Calculated properties

HSE06 gives triclinic HgGeF₃ [P1̄] a theoretical least direct gap of 1.46 eV, a theoretical band gap with spin-orbit coupling of 1.15 eV and a theoretical least direct gap with spin-orbit coupling of 1.30 eV.
HSE06 gives rhombohedral CuSr₂O₂Br [R3̄m] a theoretical least direct gap of 4.23 eV and a theoretical band gap with spin-orbit coupling of 4.17 eV.
HSE06 predicts that BaGa2GeSe6 [P1] has a theoretical least direct gap of 2.88 eV, a density of 4.95 g/cm³ and an energy above competing phases of 20 meV/atom. Experiment gives BaGa2GeSe6 (R3) a band gap of 2.38 eV. Experiment gives BaGa2GeSe6 (trigonal, R3) a density of 5.201 g/cm³ (calculated from lattice parameters, X-ray).
HSE06 gives NpSnCl5 [P21/m] a theoretical least direct gap of 3.01 eV.
HSE06 gives CuInGaO4 [R3m] a theoretical least direct gap of 1.10 eV.
HSE06 predicts that YBeF5 [C2/c] has a theoretical least direct gap of 9.88 eV and a theoretical band gap with spin-orbit coupling of 9.84 eV.
HSE06 predicts that tetragonal ordered AlSb₀.₅As₀.₅ [P4̄m2] has a theoretical least direct gap of 1.33 eV.
HSE06 predicts that Cu3NiBr8 [C2/m] has a theoretical least direct gap of 1.76 eV.
r²SCAN+U+rVV10 gives Cs3CoCl5 [I4/mcm] a theoretical least direct gap of 3.62 eV.
HSE06 gives triclinic C₉H₉NNaO₇PS [P1̄] a theoretical least direct gap of 2.78 eV and a theoretical band gap with spin-orbit coupling of 2.76 eV.
HSE06 predicts that SiTeS [P21/c] has a theoretical least direct gap of 2.80 eV.
HSE06 gives triclinic Cr₃VP₆O₂₄ [P1] a theoretical least direct gap of 1.28 eV.